Computed values

In experiments on unstrained VPt3 (phase not stated), the ordered moment is 1 μB (for V, 1.7 K, atomically ordered). DFT-r2SCAN predicts that Cu3Au-type VPt3 (under uniaxial strain of +3% in the [001] direction) has a density of electronic states g(E) within roughly 0.2 eV on either side of the Fermi level of 0.944 states/eV per atom, a ⟨v_F⟩ of 2.894 10⁵ m/s, a spin polarisation of the electronic states near the Fermi level of 60.43 %, a highest spin magnetic moment among all atomic sites of 1.746 μ_B, an elastic strain energy of 9.673 meV atom⁻¹ and an applied uniaxial stress (σ > 0 for tension) of 7.006 GPa.

DFT-r2SCAN predicts that LiZnGaGeP2S2 [P2] has a lattice thermal conductivity κ_a at room temperature from r2SCAN BTE calculations of 22.80 W/(m K), a phonon thermal conductivity along b at room temperature from r²SCAN Boltzmann transport calculations of 6.16 W/(m K), a κ_L along c at room temperature (r2SCAN-BTE) of 22.21 W/(m K), a thermal-conductivity-weighted median phonon mean free path at room temperature from r2SCAN BTE calculations of 181.7 nm, a Tr(κ_L)/3 of the isotopically pure material at room temperature (BTE, r2SCAN functional) of 18.05 W/(m K) and a Γ_4ph/Γ_total of heat-carrying phonons at room temperature (r2SCAN, BTE) of 9.0 %.

As measured, K2ReBr6 (Fm-3m) has a volume of 31.65 Å³/atom (diffraction). r²SCAN+rVV10 gives antifluorite dipotassium hexabromorhenate [Fm-3m, #225] a volume per atom of 30.4 Å3/atom.

DFT-r2SCAN gives LaCuSnS3 [P21/m, #11] (+2% (001) biaxial strain) (remark: doubtful: it relaxed to a cell whose proportions differ from the given one's by over 8%) a volume per atom of 25.0 Å3/atom.

DFT-r2SCAN predicts that Sc2Zr2SbAs [I4mm] has a ħω_p of 3.40 eV, a root-mean-square Fermi velocity of 3.11 ×10⁵ m/s, a product of resistivity and mean free path of 14.9 ×10⁻¹⁶ Ω m², a ħω_p,min of 2.38 eV, a maximum plasma frequency of 3.81 eV and a ρ × λ (best axis) of 11.8 ×10⁻¹⁶ Ω m².

DFT-r2SCAN predicts that the 193Ir nuclear gamma resonance (NGR) spectrum of CaLa8Ir4 [C2/m, #12] has a site-averaged isomer shift δ_IS (rel. to Ir metal) of 3.73 mm/s.

DFT-r2SCAN predicts that YAgSn [P-62m] (remark: metallic, and in good metals electrons carry most of the heat) has a K/G of 1.80, a longitudinal speed of sound of 4.29 km/s, a v_t of 2.42 km/s, an average acoustic velocity of 2.70 km/s, a Θ_D of 280 K and a minimal lattice thermal conductivity (k_min) of 0.62 W/(m K).

DFT-r2SCAN gives SrTaGe3 [P63/mmc] a bulk elastic modulus of 94 GPa.

DFT-PBEsol gives theta-aluminum(III) oxide [C2/m, #12] a net spin moment of 0.00 μB/atom.

r²SCAN+rVV10 predicts that amorphous Hf80Zr11Mg9 oxynitride with 35% N (remark: a learned potential made the glass; this method failed its lab check; its conductivities tend to be low) has a k_AF (T = 100 K) of 0.412 W/(m K), a k_AF (T = 150 K) of 0.562 W/(m K), a k_AF (T = 200 K) of 0.677 W/(m K), a k_AF (T = 250 K) of 0.761 W/(m K), a k_AF (T = 400 K) of 0.899 W/(m K) and a k_AF (T = 500 K) of 0.941 W/(m K).

r²SCAN+rVV10 gives C16H24N6O8 [P-1, #2] an elastic modulus c11 of 34.1 GPa, an elastic modulus c12 of 22.9 GPa, an elastic modulus c13 of 40.5 GPa, an elastic modulus c22 of 50.7 GPa, an elastic modulus c23 of 40.3 GPa and an elastic modulus c33 of 75.2 GPa.

DFT-r2SCAN gives CaAgIn6 [P4/mmm, #123] a g(E_F) of 0.33 per eV per atom.